At the DFT (r2SCAN) level, Ti2WAl (P4/mmm) shows a lattice constant a of 3.250 angstrom and a c-axis length of 6.099 angstrom. At the r2SCAN0 level, Cs2HfF6 (P-3m1) shows an ε_∞ of 2.14, a lowest optical phonon frequency at Γ of 56 1/cm and a frequency of the highest optical mode at the Γ point (LO–TO splitting included) of 595 1/cm. At the DFT (PBEsol) level, a (100) film of WAgCu (roughly 11 angstroms thick) shows a lattice constant a of 2.720 angstrom, a unit-cell parameter b of 11.73 angstrom, a mean NN distance of 2.573 angstrom and a distance between the outermost atomic planes of 9.594 angstrom. At the DFT (r2SCAN) level, AgMoO2(PO4) (P2_1/c) shows an electron band mass of 7.80 m_0. According to r2SCAN with HSE06 band edges, Ba on the K site in KAgO (I4/mmm) (remark: further charges may be stable) has a number of singly occupied orbitals in the +1 charge state of 0.00 and a number of singly occupied orbitals in the 0 charge state of 1. At the hybrid DFT (HSE06) level, AgBiSn2Te4 (P2/m) shows a bandgap calculated with spin–orbit coupling (SOC) of 0.00 eV. At the DFT (r2SCAN) level, Mg3PN (R-3c) shows a conduction-band density-of-states effective mass of 0.72 m_0, a 300 K effective density of conduction-band states N_C of 1.5e+19 cm⁻³, an energy separation between the two lowest conduction bands of 0.00 eV, a hole mass of 0.48 m_0, a m_dh* of 0.52 m_0 and an effective density of states in the valence band at room temperature of 9.4e+18 cm⁻³. According to DFT (r2SCAN), Fe2Ga3 (P-3m1) has a bare intraband plasma frequency ħω_p of 3.82 eV, a minimum unscreened plasma energy over polarizations of 3.48 eV, a lowest plasmon energy of 15.01 eV, a total solar absorptance of an opaque surface of 47 %, a visible light transmittance of a 10 nm film of 25 % and a width of the hyperbolic region of 0.00 eV. According to DFT (r2SCAN), Sc3Te (P4/mmm) has an imaginary part of the interband dielectric function at 0.5 eV of 37, an imaginary part of the interband dielectric function at 0.75 eV of 26, an imaginary part of the interband dielectric function at 1 eV of 18, an imaginary part of the interband dielectric function at 1.25 eV of 16, an imaginary part of the interband dielectric function at 1.5 eV of 13 and an imaginary part of the interband dielectric function at 2 eV of 10. According to DFT (r2SCAN), pyrite-type LiO2 (remark: doubtful) has a minimum atomic pair distance r_min of 1.330 angstrom. According to r2SCAN+U, Rb2LiNiF6 (I4/mmm) has an electron band mass of 10.00 m_0. At the DFT (r2SCAN) level, ScMn5 (Amm2) shows a volume per atom of 16.5 A^3/atom. According to DFT (r2SCAN), Na2Cu2CrTe4 (C2/m) has a N(E_F) of 0.28 per eV per atom. At the AK13 level, Al3PAs2 (P63mc) shows a harmonic mean of the directional hole effective masses of 0.448 m_0. According to hybrid DFT (HSE06), AgSb2F12 (P-1) has a computed band-gap energy of 3.05 eV. According to hybrid DFT (HSE06), β-Ga2Se3 (Cc) (+4.5% biaxial (010) strain at constant perpendicular cell length) has a computed E_g (direct) of 1.883 eV. When unstrained Ga2Se3 (β, Cc) is measured, the band gap is 1.98 eV (300 K, electrical). According to hybrid DFT (HSE06), Tl3YPu2Te6 (C2/m) has a computed E_g (direct) of 1.27 eV. According to r2SCAN+rVV10, Li3BaSr2BiSb2 (Amm2) has a hole effective mass along the a axis of 0.19 m_0, a b-axis hole mass m_h,b of 0.66 m_0 and a hole mass parallel to the c-axis of 0.71 m_0. According to DFT (r2SCAN), ScTa2Ir9 (P4/mmm) has a shear modulus G of 192 GPa, a Young modulus of 478 GPa, a Poisson's ratio (μ) of 0.25, a calculated density of 19.9 g/cm³, a B of 316 GPa and a universal anisotropy of 0.41. According to DFT (r2SCAN), Cu4ZrS4 (I-42m) (remark: signs depend on the cell's orientation) has an electro-optical coefficient r41 of 3.56 pm/V and an electro-optical coefficient r63 of 3.35 pm/V. At the DFT (r2SCAN) level, Ce2Si7 (Cmmm) shows a single-crystal elastic constant C11 of 147 GPa, a single-crystal elastic constant C12 of 61.7 GPa, a single-crystal elastic constant C13 of 60.5 GPa, a single-crystal elastic constant C22 of 205 GPa, a single-crystal elastic constant C23 of 76.5 GPa and a single-crystal elastic constant C33 of 157 GPa. At the optB86b-vdW level, YLuCr2O8 (I-4m2) (collinear AFM, moments changing sign from one (001) plane to the next) shows a near-Fermi-level density of states (DOS, window half-width ≈ 0.4 eV) of 0.443 states/eV per atom and a largest on-site spin moment of 0.812 Bohr magnetons. According to DFT (r2SCAN), Zn4Si2O7(OH)2·H2O (Imm2) has a computed E_g (direct) of 4.03 eV. According to DFT (r2SCAN), MgCuAgGa (F-43m) has an average atomic basin volume of magnesium from Bader analysis of 5.6 Å³, an average atomic basin volume of copper from Bader analysis of 17.4 Å³, an average atomic basin volume of silver from Bader analysis of 21.4 Å³ and an average atomic basin volume of gallium from Bader analysis of 17.3 Å³. According to r2SCAN and r2SCAN+rVV10, BiO(NO3) (Aem2) has an index of refraction for a-polarized light of 1.943, a refractive index for light polarized along the b axis of 2.126 and a n (E ∥ c) of 1.963. At the DFT (r2SCAN) level, CaCu2In5 (Immm) shows a R(450 nm) of 69 %, a R(550 nm) of 73 %, a R(633 nm) of 74 % and a R(650 nm) of 74 %. At the hybrid DFT (HSE06) level, InI (Cmcm) (r2SCAN+rVV10 optimized structure) shows a computed band-gap energy of 1.40 eV. According to r2SCAN+rVV10, AuSb2H4F16 (P-1) has a mean vibrational wavenumber of the Au sublattice of 96 1/cm, a mean vibrational wavenumber of the Sb sublattice of 240 1/cm, a mean vibrational wavenumber of the H sublattice of 1481 1/cm and a mean vibrational wavenumber of the F sublattice of 310 1/cm. At the DFT (r2SCAN) level, Lu3HfPt4Sn4 (P-43m) shows a B_0 of 119 GPa. According to DFT (r2SCAN), CdGeP2 chalcopyrite has a phonon cutoff frequency of 392 1/cm, a highest zone-centre LO frequency of 392 1/cm, an average phonon frequency ⟨ω⟩ of 222 1/cm, a Debye temperature Θ_D based on the mean phonon frequency ⟨ω⟩ of 425 K, a width of the largest phonon bandgap of 42 1/cm and a ZPE of 41.2 meV/atom. In the lab, it shows a Debye temperature of 340 K. According to rVV10, Ta2W3Ti2 (R-3m) has a formation energy from the elements of 0.01 eV per atom. According to DFT (r2SCAN), VMoB4 (Immm) has a total magnetic moment per atom of 0.00 Bohr magnetons per atom.